At the r2SCAN level, CsRbGaInO4 (P2/m, monoclinic) shows a frequency of the lowest Γ-point optical mode (negative values denote imaginary frequencies) of 11.22 cm-1, an average ε∞ of 4.003 and a n_avg (long-wavelength limit, mean over directions) of 2.001.

According to r2SCAN, CoZn4 (I4/m, tetragonal) has a local magnetic moment on Co of 1.27 Bohr magnetons.

According to OFR2, the (001) surface of LaRhSn2 (Cmcm) (9.2 Å film) has an E_vac − EF of 4.02 eV.

According to r2SCAN, Nd2Te4O11 (C2/c, monoclinic) has a shear modulus of elasticity of 36.2 GPa, a Young modulus of 88.9 GPa, a Poisson ratio (ν) of 0.23, a density of 6.15 g/cc, a K of 49.5 GPa and a universal anisotropy factor AU of 1.0.

According to PBEsol, NaSrZnBi (F-43m, cubic) has a modulus of rigidity (Hill average) of 16.47 GPa, a Hill Young's modulus EH of 41.39 GPa, an elastic tensor component C11 of 50.90 GPa, an elastic tensor component C12 of 17.11 GPa and an elastic tensor component C44 of 16.19 GPa.

According to r2SCAN+rVV10, Nb3O2Te4 (C2/m) has an E_exf of 18.72 meV/Å^2.

At the r2SCAN+U level, In3UBr7 (P1, triclinic) shows a size of the spin moment per uranium atom with spin-orbit interaction included of 1.86 Bohr magnetons and a total spin magnetization with SOC of 1.91 μB per formula unit.

At the r2SCAN+rVV10 level, P3221 SiO2(10-10) on Fm-3m Pd(111) (remark: an idealized interface; this method failed its lab check) shows a relaxed-ion inverse interface capacitance of -2.4 m²/F and an extra SiO₂-equivalent thickness with electronic and lattice screening of -0.8 Å.

According to r2SCAN, Sc2MgRuC (P4/mmm, tetragonal) has an enthalpy of formation of -0.44 eV atom⁻¹.

At the r2SCAN level, Tl3Cr2HfSe6 (C2/m, monoclinic) shows a calculated SOC-corrected band gap of 0.00 eV.

At the Meep, on r2SCAN with the gap of HSE06 level, HfZrRh2Sb2 (P-4m2, tetragonal) shows a wire-grid polarisation extinction ratio for 365 nm light of 50.3 dB and a wire-grid transmission for the passed polarisation at 365 nm of 58 %.

At the HSE06 level, MgMnGe2O6 (C2/c, monoclinic) shows a magnitude of the largest Mn magnetic moment within atomic spheres of 4.22 Bohr magnetons.

At the r2SCAN level, β-tantalum metal(110) surface (P4_2/mnm, tetragonal) (2 Ta termination above 2 Ta and 4 Ta) shows a surface relaxation Δz of the outer Ta atoms (relative to the slab center, outward positive) of -0.23 Å.

According to r2SCAN, the vacancy-vacancy pair (V_O–V_Hf) in hafnium zirconate (Pc, monoclinic) (alloy in an ordered configuration) has a metastable ε(1-/2-) − Ev of 0.62 eV.

According to optB86b-vdW, rock-salt lanthanum monosulphide has an enthalpy of formation of -2.28 eV atom⁻¹. As measured, LaS (Fm-3m) has a formation enthalpy of -456 kJ/mol (298 K).

At the r2SCAN+rVV10 level, Rb5As2I2 (Cmce, orthorhombic) shows a main component Vzz of the EFG tensor at As of 18.4 ×10²¹ V/m², an arsenic electric field gradient (EFG) asymmetry parameter of 1, an As NQCC (absolute value) of 138 MHz, an As NQR frequency ν_NQR (highest line) of 79.8 MHz, a main component Vzz of the EFG tensor at I of 4.37 ×10²¹ V/m² and an iodine electric field gradient (EFG) asymmetry parameter of 0.26.

At the r2SCAN level, ScNbCu (P4/nmm, tetragonal) (remark: metallic, and in good metals electrons carry most of the heat) shows a K/μ of 2.48, a P-wave velocity VP of 4.99 km s⁻¹, a shear sound velocity of 2.56 km s⁻¹, a Debye sound velocity vD of 2.86 km s⁻¹, a Debye temperature TD of 329 K and a minimum lattice thermal conductivity κ_min of 0.84 W/(m K).

At the r2SCAN level, TiNb5Sb2 (P-4m2, tetragonal) shows an incompressibility of 171 GPa.

According to r2SCAN+rVV10, BaCu2Te2(001) surface (Pnma, orthorhombic) (Ba termination above Te, from the bulk band edges) has a surface EA of 2.28 eV.

According to HSE06, C4H9B5La2O15 (Cc) has a calculated minimum direct band gap of 6.64 eV and a calculated SOC-corrected band gap of 6.57 eV.

At the r2SCAN with HSE06 band edges level, an yttrium interstitial (Y_i) in Ba2Y2O5 (C2/m, monoclinic) (at the defect's most favorable μ limit) (remark: further charges may be stable) shows a ΔHf (EF = E_VBM + Eg/2) of -0.26 eV.

At the DD-RSH-CAM level, a tin-on-strontium antisite (Sn_Sr) in SrSn(PO4)2 (C2/c, monoclinic) (remark: further charges may be stable) shows an ε(2+/0) − Ev of 3.00 eV and an Ec − ε(2+/0) of 5.39 eV.

According to r2SCAN+rVV10, CaAg2NpCl8 (P2/m) has a main component Vzz of the EFG tensor at Ag of 5.09 ×10²¹ V/m², a silver electric field gradient (EFG) asymmetry parameter of 0.04, a main component Vzz of the EFG tensor at Ca of -3.50 ×10²¹ V/m², a calcium electric field gradient (EFG) asymmetry parameter of 0.42, a Ca NQCC (absolute value) of 3.46 MHz and a Ca NQR frequency ν_NQR (highest line) of 0.727 MHz.

According to LAK, zinc-blende boron monoarsenide has an elastic tensor component C33 of 289 GPa, an elastic tensor component C44 of 160 GPa and an elastic tensor component C66 of 160 GPa. Experiment gives it a C44 of 173 GPa (single crystal, 295 K, picosecond interferometry).

According to r2SCAN, K2Cu3RuF12 (C2) has an energy above the hull (EAH) of 39 meV/atom, a cohesive energy Ec of 3.86 eV atom⁻¹ and a density of 3.57 g/cc.

At the Boltzmann equation in r2SCAN level, KAuSe (Cmcm, orthorhombic) shows an average frequency-normalised phonon linewidth at 300 K (Boltzmann transport, r2SCAN) of 8.10 %.

At the r2SCAN+rVV10 level, C4H8CuF2N2O2 (P2_1/c, monoclinic) shows a C 2p electron count per atom (filled states) of 2.4, a VBM-referenced center of mass of the occupied C 2p partial DOS of -5.76 eV, an O 2p electron count per atom (filled states) of 5.0, a VBM-referenced center of mass of the occupied O 2p partial DOS of -5.70 eV, a F 2p electron count per atom (filled states) of 5.7 and a VBM-referenced center of mass of the occupied F 2p partial DOS of -4.28 eV.

At the BEEF-vdW level, TaVB4 (P6/mmm, hexagonal) (superlattice with a 1 + 1 repeat) shows a c-axis resistivity–mean free path product of 8.013 10⁻¹⁶ Ω m².

According to r2SCAN+rVV10, HfTe5 (Cm) (remark: without LO-TO splitting) has a maximum zone-center phonon frequency (no LO-TO splitting) of 183 cm-1.

At the r2SCAN level, Zr2CrSi2 (C2/m, monoclinic) shows a Zr 4d partial density of states at the Fermi level per eV per Zr atom of 0.58, a Cr 3d partial density of states at the Fermi level per eV per Cr atom of 0.57 and a Si 3p partial density of states at the Fermi level per eV per Si atom of 0.086.

According to r2SCAN+rVV10 with HSE06 band edges, P-6m2 WN(10-10) on P4mm PbTiO3(100) (remark: this method failed a lab check: a barrier's change between two metals on one substrate) has an n-type barrier height of 0.722 eV and a p-type barrier height of 2.14 eV.

According to isotropic Eliashberg theory in r2SCAN, TbCoSi2 (Cmcm, orthorhombic) has a Tc (isotropic Migdal–Eliashberg) of 1.1 K.